Computed values

Compound	Symmetry	System	experiment	Functional	Remark	Result
CaMg3Nb5	P4mm	-	-	DFT-r2SCAN	-	density 4.88 g/cm³; energy relative to the most stable decomposition products 69 meV per atom; cohesion energy 4.35 eV/atom; DOS(EF) 0.94 per eV per atom
barium thiosilicate	Pnma	-	density = 3.88 g/cm³ (orthorhombic, direct density measurement)	DFT-r2SCAN	-	density 3.85 g/cm³; energy relative to the most stable decomposition products 8 meV per atom; cohesion energy 4.83 eV/atom
Ba2BiInS5	Cmc21	-	density = 5.118 g/cm³ (single crystal, 293 K, X-ray density, single-crystal X-ray diffraction)	r2SCAN+rVV10	-	density 5.15 g/cm³; energy relative to the most stable decomposition products -21 meV per atom; cohesion energy 4.30 eV/atom
CsYZnSe3	Cmcm	-	density = 4.864 g/cm³ (orthorhombic, single crystal, 153 K, X-ray density), a = 4.141, b = 15.815, c = 10.928 Å (153 K, diffraction, on the paper's own axes)	DFT-r2SCAN	-	density 4.749 g/cm³; average nearest-neighbor distance 2.731 Å; lattice constant a 4.156 Å; unit cell dimension b 16.07 Å; c 10.98 Å; ⟨d⟩ from the Zn site to its 4 NNs 2.494 Å
Ti9C2O4	P-3c1	-	-	DFT-r2SCAN	-	density 5.06 g/cm³; energy relative to the most stable decomposition products 66 meV per atom; cohesion energy 6.39 eV/atom; DOS(EF) 0.45 per eV per atom
Be12SiB6	Pmm2	-	-	DFT-r2SCAN	-	density 2.21 g/cm³; energy relative to the most stable decomposition products 85 meV per atom; cohesion energy 4.57 eV/atom; DOS(EF) 0.11 per eV per atom
Ti2TaMo3	P3m1	-	-	DFT-r2SCAN	-	density 9.645 g/cm³; average nearest-neighbor distance 2.719 Å; lattice constant a 4.477 Å; c 5.599 Å; mean radius of the first coordination shell around the molybdenum site 2.835 Å
Pb15ZnTe16	Im-3m	-	-	DFT-HSE06	-	density 7.95 g/cm³; energy relative to the most stable decomposition products 37 meV per atom
Ir4Mn	R-3m	-	-	DFT-r2SCAN	not the ground state	density 19.24 g/cm³; average nearest-neighbor distance 2.668 Å; lattice constant a 2.740 Å; c 32.80 Å; ⟨d⟩ from the Mn site to its 12 NNs 2.691 Å
FeTi16Sn3O40	P1	-	-	DFT-r2SCAN	-	density 4.71 g/cm³; energy relative to the most stable decomposition products 33 meV per atom; cohesion energy 6.36 eV/atom
Bi3AlS6	P21/m	-	-	r2SCAN+rVV10	-	density 5.78 g/cm³; energy relative to the most stable decomposition products 33 meV per atom; cohesion energy 3.59 eV/atom
amorphous 74.3SiO2–8.6P2O5–11.4CaO–5.7Y2O3 (mol%)	-	-	-	r2SCAN+rVV10	a learned potential made the glass	density 2.638 g/cm³; modulus of elasticity 63.658 GPa; average cation CN 4.361; bond length averaged over all bonds 1.802 Å; energy of formation -2.999 eV/atom
amorphous 58.4HfO2–29.2SiO2–12.4La2O3 (mol%)	-	-	-	r2SCAN+rVV10	a learned potential made the glass	density 6.95 g/cm³
SbSe3	P1	-	-	r2SCAN+rVV10	-	density 5.38 g/cm³; energy relative to the most stable decomposition products 40 meV per atom; cohesion energy 2.87 eV/atom
actinium triiodide	P-31m	non-spin-polarized	-	r2SCAN+rVV10	-	density 4.95 g/cm³; cohesion energy 3.77 eV/atom
MnFeAl12	Amm2	-	-	DFT-r2SCAN	-	density 3.47 g/cm³; energy relative to the most stable decomposition products 8 meV per atom; cohesion energy 3.77 eV/atom; DOS(EF) 0.24 per eV per atom
Y2Re3In	P63/mmc	-	-	DFT-r2SCAN	-	density 11.99 g/cm³; cohesion energy 5.74 eV/atom; DOS(EF) 0.586 per eV per atom
bismuthinite (bismuth(III) sulfide)	Pnma	-	density = 6.8 g/cm³ (bismuthinite, specific gravity of mineral), cohesive energy = 1393.7 kJ/mol (298 K, standard enthalpy of atomisation)	r2SCAN+rVV10	-	density 6.81 g/cm³; energy relative to the most stable decomposition products -83 meV per atom; cohesion energy 3.32 eV/atom
silicon monotelluride	R3m	-	-	DFT-r2SCAN	-	density 5.11 g/cm³; energy relative to the most stable decomposition products 368 meV per atom; cohesion energy 3.21 eV/atom; DOS(EF) 0.02 per eV per atom
gold monoiodide	P3221	-	AuI (P42/ncm): density = 8.25 g/cm³ (293 K, pycnometry), cohesive energy = 501 kJ/mol, or 2.6 eV per atom (heats of formation)	DFT-r2SCAN	-	density 7.37 g/cm³; energy relative to the most stable decomposition products 64 meV per atom; cohesion energy 2.36 eV/atom
Sr2Mg2ZnAu3Al4	Cm	-	-	DFT-r2SCAN	-	density 6.345 g/cm³; average nearest-neighbor distance 2.772 Å; lattice constant a 16.91 Å; unit cell dimension b 4.448 Å; c 7.729 Å; ∠(a, c) of the conventional cell 117.2 °
BaSnS2	P21/c	-	density = 4.65 g/cm³ (monoclinic, calculated from X-ray cell)	DFT-r2SCAN	-	density 4.48 g/cm³; energy relative to the most stable decomposition products -19 meV per atom; cohesion energy 4.31 eV/atom
LiBa4CuO4(CO3)2	I-42m	-	-	r2SCAN+U	-	density 5.27 g/cm³; energy relative to the most stable decomposition products -27 meV per atom
CsCr(SO4)2	C2/m	-	-	r2SCAN+U	-	density 3.46 g/cm³; energy relative to the most stable decomposition products -44 meV per atom